Calculated properties

[BEEF-vdW, with its ensemble's spread] AlNiY (space group No. 189): energy of formation = -0.62 eV per atom
[r2SCAN+rVV10] Ag₃AsF₈ (space group No. 21): energy of formation = -1.68 eV per atom
[MS2] CdCl2-type cobalt chloride: energy of formation = -0.92 eV per atom [experimental value: formation enthalpy -313 kJ/mol, or -1.08 eV/atom (CdCl2 type)]
[r2SCAN] Er₂S₃ (erbium(III) sulfide) (space group No. 62): energy of formation = -2.38 eV per atom
[revPBE+D3] orthorhombic holmium orthoferrite: energy of formation = -2.43 eV per atom [experimental value: formation enthalpy -2.828 eV/atom (298.15 K, solid-state electrochemical cells and DSC)]
[r2SCAN] ZnIrMg₂ (space group No. 63): energy of formation = -0.41 eV per atom
[r2SCAN] SrRuO3 (space group Pnma), no spin: energy of formation = -1.93 eV per atom
[HSE06] In₃Ag₁₂Fe (space group No. 123) (remark: doubtful: it includes the strain energy of another functional's geometry): energy of formation = 0.01 eV per atom
[r2SCAN+rVV10] LaTe (lanthanum monotelluride) (space group No. 194): energy of formation = -1.76 eV per atom [experimental value: LaTe (Fm-3m): formation enthalpy -279.2 kJ/mol, or -1.447 eV/atom (298 K, Knudsen effusion mass spectrometry)]
[PBEsol] ScZnCsF₆ (space group No. 149): energy of formation = -3.18 eV per atom
[r2SCAN] Pd₁₂BaB₆ (space group No. 166): energy of formation = -0.29 eV per atom
[LAK] InScN₂ (space group No. 141) (remark: doubtful: it includes the strain energy of another functional's geometry): energy of formation = -0.99 eV per atom